Simulation summary

formula	space group	case	lab value	functional	result
FeSn IMC	-	-	-	DFT (r2SCAN)	(V_compound − V_elements)/V_elements -6.70 %; ΔfH 1.18 kJ/mol; energy relative to the lowest-energy decomposition products 1.18 kJ/mol
SrRh2Sn2	I4/mmm	-	-	PBEsol+DMFT	electronic heat capacity coefficient 4.590 mJ/(mol K²)
Ba4AgBi	C2/c	-	-	DFT (r2SCAN)	E_hull 81 meV per atom; crystal binding energy relative to isolated atoms 2.73 eV/atom; DOS at the Fermi level 0.70 per eV per atom; bare Sommerfeld coefficient 9.90 mJ/(mol K²); calculated density 5.03 g cm⁻³; formation energy per atom including spin-orbit coupling -0.511 eV/atom
Ti2Ag	Cmcm	-	-	PBEsol+DMFT	electronic heat capacity coefficient 16.161 mJ/(mol K²)
Ni3Ag6InSb	Cm	under uniaxial strain of -1% in the [010] direction	-	PBEsol+DMFT	electronic heat capacity coefficient 20.55 mJ/(mol K²)
ZnIn2GeN4	I-42m	-	-	r²SCAN, harmonic, at constant volume	harmonic phonon specific heat Cph at 298 K using the r2SCAN functional 148.8 J/(mol K)
HfNiAl3	Pnma	-	-	DFT (r2SCAN)	E_hull 72 meV per atom; crystal binding energy relative to isolated atoms 4.89 eV/atom; DOS at the Fermi level 0.36 per eV per atom; bare Sommerfeld coefficient 4.25 mJ/(mol K²); calculated density 6.78 g cm⁻³; formation energy per atom including spin-orbit coupling -0.530 eV/atom
Y3Ru2Ga9	Immm	-	-	DFT (r2SCAN)	E_hull 13 meV per atom; crystal binding energy relative to isolated atoms 4.25 eV/atom; DOS at the Fermi level 0.31 per eV per atom; bare Sommerfeld coefficient 10.2 mJ/(mol K²); calculated density 7.39 g cm⁻³
A15 niobium (Nb)	-	-	Nb (bcc, Im-3m): Sommerfeld coefficient 7.8 mJ/(mol K²)	PBEsol+DMFT	electronic heat capacity coefficient 3.630 mJ/(mol K²)
La2Ga2Te	R-3m	-	-	r²SCAN+rVV10	E_hull 0.0 meV per atom; crystal binding energy relative to isolated atoms 4.69 eV/atom; DOS at the Fermi level 0.26 per eV per atom; bare Sommerfeld coefficient 3.10 mJ/(mol K²); calculated density 6.54 g cm⁻³; formation energy per atom including spin-orbit coupling -1.282 eV/atom
Cs2MoBr5I	I4mm	in the unit cell of Rb2MoBr5I	-	PBEsol+DMFT	electronic heat capacity coefficient 124.02 mJ/(mol K²)
LaNi2Ga2	I4/mmm	-	-	PBEsol+DMFT	electronic heat capacity coefficient 13.205 mJ/(mol K²)
tetragonal Zr2Cu	-	-	-	DFT (r2SCAN)	heat capacity at 50 K and constant volume 27.9 J/(mol K); heat capacity at 100 K and constant volume 54.3 J/(mol K); heat capacity at 200 K and constant volume 68.7 J/(mol K); heat capacity at 298 K and constant volume 72.0 J/(mol K); heat capacity at 600 K and constant volume 74.1 J/(mol K); heat capacity at 1000 K and constant volume 74.7 J/(mol K)
CsCl-type cesium iodide (CsI)	Pm-3m	-	linear thermal expansion coefficient 50 10⁻⁶/K (298 to 323 K), Grüneisen parameter 2.01, heat capacity 52.8 J/(mol K) (298.15 K, evaluated compilation), standard entropy 123.1 J/(mol K) (B2, 298.15 K)	DFT (PBEsol)	coefficient of linear expansion at 300 K averaged over the three principal axes 50.59 ppm/°C; Grüneisen parameter at 300 K 2.163; constant-pressure heat capacity (Cp) at 300 K 54.52 J/(mol K); S at 298.15 K 123.06 J/(mol K)
LaRhSe3	Pnma	-	-	r²SCAN, harmonic	upper-to-lower edge frequency ratio of the lowest phonon band gap (r2SCAN, 1 if no gap) 1; ZPVE (r²SCAN) 27.5 meV per atom; phonon entropy at 298 K calculated with r2SCAN 179.5 J/(mol K)
NbMoRuCo	F-43m	under uniaxial strain of -2.4% in the [111] direction	-	PBEsol+DMFT	electronic heat capacity coefficient 17.716 mJ/(mol K²)
Sr2YPt9	R-3m	-	-	DFT (r2SCAN)	E_hull 51 meV per atom; crystal binding energy relative to isolated atoms 5.73 eV/atom; DOS at the Fermi level 0.61 per eV per atom; bare Sommerfeld coefficient 17.2 mJ/(mol K²); calculated density 14.76 g cm⁻³; formation energy per atom including spin-orbit coupling -0.794 eV/atom
PtNiS4	P-1	-	-	PBEsol+DMFT	electronic heat capacity coefficient 5.436 mJ/(mol K²)
Dy2Tl	Pmmn	-	-	DFT (r2SCAN)	DOS at the Fermi level 0.46 per eV per atom; bare Sommerfeld coefficient 3.27 mJ/(mol K²); calculated density 10.55 g cm⁻³; net magnetic moment excluding 4f moments 0.88 μB per formula unit; formation energy per atom including spin-orbit coupling -0.421 eV/atom
Au3Si	Pmmn	-	-	DFT (r2SCAN)	E_hull 62 meV per atom; crystal binding energy relative to isolated atoms 3.69 eV/atom; DOS at the Fermi level 0.26 per eV per atom; bare Sommerfeld coefficient 2.44 mJ/(mol K²); calculated density 14.57 g cm⁻³; formation energy per atom including spin-orbit coupling 0.029 eV/atom
magnesium fluoride (MgF2)	I41/amd	-	MgF2 (P42/mnm): heat capacity 61.6 J/(mol K) (298 K)	DFT (r2SCAN)	heat capacity at 50 K and constant volume 6.6 J/(mol K); heat capacity at 100 K and constant volume 22.8 J/(mol K); heat capacity at 200 K and constant volume 48.3 J/(mol K); heat capacity at 298 K and constant volume 60.0 J/(mol K); heat capacity at 600 K and constant volume 70.5 J/(mol K); heat capacity at 1000 K and constant volume 73.2 J/(mol K)
La4AsTe3	Cmmm	-	-	DFT (PBEsol)	lowest Γ-point phonon frequency excluding acoustic modes (imaginary reported as negative) 54.94 1/cm; coefficient of linear expansion at 300 K averaged over the three principal axes 10.87 ppm/°C; Grüneisen parameter at 300 K 1.599; constant-pressure heat capacity (Cp) at 300 K 200.48 J/(mol K); S at 298.15 K 343.28 J/(mol K)
BaSrMgP2	Cmc21	-	-	r²SCAN+rVV10	phonon contribution to the entropy (T = 50 K) 19.0 J/(mol K); phonon contribution to the entropy (T = 100 K) 57.5 J/(mol K); phonon contribution to the entropy (T = 200 K) 122.0 J/(mol K); phonon contribution to the entropy (T = 298 K) 167.0 J/(mol K); phonon contribution to the entropy (T = 600 K) 251.0 J/(mol K); phonon contribution to the entropy (T = 1000 K) 314.0 J/(mol K)
aluminum arsenate (AlAsO4)	I41md	-	-	r²SCAN, quasi-harmonic to first order, at constant pressure, with the electrons' part, if any	Cp(300 K) from r2SCAN 97.8 J/(mol K)